DFT results

Calculations on Mg2Pb (Fm-3m) with PET-OMat-S (machine-learned potential) yield a mean atomic volume of 28 Å^3/atom. As measured, Mg2Pb (Fm-3m) has a volume of 26.38 Å³/atom (293 K, diffraction).
Calculations on Y2Pd3P (Fmmm) with r²SCAN yield a mean atomic volume of 20 Å^3/atom.
Calculations on Ga2GeSe4 (P-3m1, no. 164) with r2SCAN+D4 yield a mean atomic volume of 25 Å^3/atom.
Calculations on PtS2 (R-3m) with r2SCAN+rVV10 yield a mean atomic volume of 22 Å^3/atom. In experiments on PtS2 (P-3m1), the volume is 18.26 Å³/atom (diffraction).
With LDA, we obtain for CuAgAl2Te4 (P1) a mean atomic volume of 28 Å^3/atom.
Calculations on ScBiSeTe2 (R-3m) with rev-vdW-DF2 yield a mean atomic volume of 30 Å^3/atom.
Calculations on GaTi2S4 (Fd-3m, no. 227) with r²SCAN yield a mean atomic volume of 19 Å^3/atom.
With PBEsol, we obtain for ZnPb3Se2Te2 (Cmmm, no. 65) a mean atomic volume of 28 Å^3/atom.
With r²SCAN, we obtain for Nb2Co3Si (P63/mmc, no. 194) a mean atomic volume of 13 Å^3/atom.
Calculations on ordered Ba0.75Ca0.25Te (Cmmm, no. 65) with PET-MAD-S 1.6+D3(BJ) (machine-learned potential) yield a mean atomic volume of 40 Å^3/atom.
With PET-OMat-S (machine-learned potential), we obtain for ordered Cd0.2Hg0.8Se0.2Te0.8 (Imm2, no. 44) a mean atomic volume of 35 Å^3/atom.
With r²SCAN, we obtain for K2LaAcO4 (P2/m) a mean atomic volume of 19 Å^3/atom.
With HSE06+D3(BJ), we obtain for As2S2Se (R3m, no. 160) a mean atomic volume of 20 Å^3/atom.
With rev-vdW-DF2, we obtain for Sc3CuNi2 (P4/mmm, no. 123) a mean atomic volume of 16 Å^3/atom.
Calculations on MgV2O6 (P-1, no. 2) with r2SCAN+U yield a mean atomic volume of 11 Å^3/atom. In experiments on MgV2O6 (C2/m), the volume is 11.28 Å³/atom (diffraction).
Calculations on La2Cu2Zn (Immm, no. 71) with r²SCAN yield a mean atomic volume of 22 Å^3/atom.
Calculations on MnPt5Ag2 (I4/mmm, no. 139) with r²SCAN yield a mean atomic volume of 16 Å^3/atom.
With r2SCAN+rVV10, we obtain for C3H9IN6O (P-1, no. 2) a mean atomic volume of 10 Å^3/atom. As measured, it has a volume of 11.02 Å³/atom (293 K, diffraction).
Calculations on BaAu2SnSe4 (C2221) with r2SCAN+rVV10 yield a mean atomic volume of 28 Å^3/atom.
Calculations on HgIn2IBr (C2/m, no. 12) with r2SCAN+rVV10 yield a mean atomic volume of 35 Å^3/atom.
Calculations on La3YLu2Se3S3 (Cm, no. 8) with PET-MAD-S 1.6 (machine-learned potential) yield a mean atomic volume of 24 Å^3/atom.
With rev-vdW-DF2, we obtain for EuOBr (P4/nmm, no. 129) (+0.8% uniaxial strain along [001]) a mean atomic volume of 20 Å^3/atom. As measured, unstrained EuOBr (P4/nmm) has a volume of 20.57 Å³/atom (diffraction).
Calculations on V4Mn3Rh (P4/mmm, no. 123) with r²SCAN yield a mean atomic volume of 14 Å^3/atom.
With rigid-ion Morse (force field), we obtain for ordered Mg0.5Zn0.5O (P3m1, no. 156) a mean atomic volume of 12 Å^3/atom.
With AM05+SOC, we obtain for LaAlSn (P-6m2, no. 187) a mean atomic volume of 26 Å^3/atom.
With r²SCAN, we obtain for LiPrO2 (P21/c) a mean atomic volume of 13 Å^3/atom.
With r²SCAN, we obtain for Ni15CuGe4 (P4/mmm) a mean atomic volume of 11 Å^3/atom.
With PET-MAD-S 1.6 (machine-learned potential), we obtain for Al5Sb3Te3 (Pmm2) a mean atomic volume of 31 Å^3/atom.
With r²SCAN, we obtain for NaCeON (R-3m, no. 166) a mean atomic volume of 14 Å^3/atom.
Calculations on LuRuIn5 (P4/mmm, no. 123) with SCAN yield a mean atomic volume of 22 Å^3/atom.
Calculations on Ca2(Cl2)(SO4)2 (C2/m, no. 12) with r²SCAN yield a mean atomic volume of 16 Å^3/atom.
Calculations on C16H16N2O2 (P-1, no. 2) with r2SCAN+rVV10 yield a mean atomic volume of 9 Å^3/atom. When it is measured, the volume is 9.55 Å³/atom (293 K, diffraction).